[r2SCAN] ScGe2 (Cmcm), dilute Fe solute (remark: it replaces Ge): dissolution energy at saturation = 1.36 eV, volume change = -0.9 Å³ per solute atom, solute magnetic moment = 2.7 μB
[PBEsol+DMFT] LaNiGe (P4/nmm): max. long-lived d moment (PM state) = 0.110 μB, highest instantaneous on-site magnetic moment of the d electrons = 1.017 μB, quasi-particle mass in units of the bare band mass = 1.238
[r²SCAN+rVV10] NbCsS₃ (P2₁/m): average QTAIM charge of Cs = 0.83 e, average QTAIM charge of Nb = 1.98 e, average QTAIM charge of S = -0.94 e
[r2SCAN] ordered SrMg₁.₅Cd₀.₅ (R3̄m): free-carrier plasma frequency = 4.53 eV, Fermi-surface rms average of vF = 5.59 ×10⁵ m/s, product of resistivity and mean free path = 15.1 ×10⁻¹⁶ Ω m², lowest Drude plasma frequency = 4.48 eV, maximum plasma frequency = 4.65 eV, ρ × λ (best axis) = 14.6 ×10⁻¹⁶ Ω m²
[PBEsol with the coupling to phonons] Au₂YSi₂ (I4/mmm): electronic specific heat coefficient γ = 4.14 mJ/(mol K²)
[r²SCAN+U] Pt₃NiO₆ (Cmmm): nickel 3d occupation number per atom = 8.2, band center ε_3d − E_VBM of occupied Ni states = -4.63 eV, platinum 5d occupation number per atom = 7.9, band center ε_5d − E_VBM of occupied Pt states = -4.26 eV, oxygen 2p occupation number per atom = 4.9, band center ε_2p − E_VBM of occupied O states = -5.59 eV
[r2SCAN] Cd4BeS5 (I-4): ε_inf = 5.45, ionic contribution to the dielectric constant = 3.67, real part of the refractive index = 2.33, optical birefringence = 0.009, sub-gap reflectivity R = 0.160, electronic dipole polarizability = 32.3 Å³ per formula unit
[r²SCAN+D3(BJ)] 1T-Sc₂CCl₂: mean atomic volume = 18.0 Å³ per atom
[r2SCAN] Ag3AuSe2 (R32), +2% uniaxial strain along [11-20], other dimensions held: softest optical mode frequency at q = 0 (negative if unstable) = 46.76 cm⁻¹
[vdW-DF2] CsLiSO4 (Pnma): enthalpy of formation = -1.98 eV atom⁻¹
[r²SCAN+rVV10] Ga₁₅.₁In₁₁.₇Hf₁₁O₆₂.₂ glass (remark: a learned potential made the glass): mass density = 7.04 g/cm3
[r2SCAN] BeO (P63/m), at 600 K: lattice thermal conductivity along the a axis = 21 W/m·K, κL along b = 21 W/m·K, lattice part of the thermal conductivity along c = 51 W/m·K
[r²SCAN+D3] spinel manganese ferrite (Fd3̄m) (remark: D3 may have made this false): shear modulus (isotropic average) = 61.5 GPa, isotropic Young's modulus = 165 GPa, polycrystalline Poisson's ratio ν = 0.342, elastic tensor component C11 = 228 GPa, elastic tensor component C12 = 147 GPa, elastic tensor component C13 = 147 GPa
[r²SCAN+rVV10] Bi2Se (P-3m1): ε2^inter(0.5 eV) = 45, ε2^inter(0.75 eV) = 21, ε2^inter(1 eV) = 12, ε2^inter(1.25 eV) = 8.7, ε2^inter(1.5 eV) = 17, ε2^inter(2 eV) = 36
[r²SCAN with spin–orbit coupling] Y₁₃La₃O₂₄ (C2), electrons: max. power factor/τ (T = 300 K) = 3.1 ×10¹⁰ W/(m K² s), max. power factor/τ (T = 600 K) = 7.6 ×10¹⁰ W/(m K² s), max. power factor/τ (T = 900 K) = 11 ×10¹⁰ W/(m K² s)
[r²SCAN+rVV10] Tl2S5 (P212121): electron effective mass along c = 1.1 m₀, electron effective mass me* along the a direction = 1.3 m₀, me* along b = 1.8 m₀
[r²SCAN+rVV10] In₂BaTe₄ (Cccm), T = 600 K: 50% quantile of the κL-weighted phonon frequency distribution for a 100 nm grain size = 30 cm⁻¹, 90% quantile of the κL-weighted phonon frequency distribution for a 100 nm grain size = 77 cm⁻¹
[r²SCAN+U] RbIn2NpCl6 (R3): magnetic moment = 0.40 μ_B/atom
[r2SCAN] CoCa₂H₅ (I4mm): valence-band separation Ev1 − Ev2 = 1.28 eV
[r2SCAN] CaGaO(BO3) (Ccc2): mean atomic volume = 13.4 Å³ per atom; vs expt.: volume 13.38 Å³/atom (diffraction)
[r2SCAN] Co₃WSi₄ (R3): enthalpy of formation = -0.24 eV atom⁻¹
[r²SCAN+U+rVV10] NbCrO₅ (Pnma): enthalpy of formation = -2.26 eV atom⁻¹
[r²SCAN+rVV10] Dy₉S₈F₁₁ (Imm2): bulk modulus = 121 GPa
[r²SCAN+rVV10] TaRbOI₄ (C2): energy above hull (E_hull) = 25 meV/atom, cohesive energy Ec = 3.92 eV atom⁻¹, ρ = 5.60 g/cm3, DFT+SOC formation energy = -1.363 eV atom⁻¹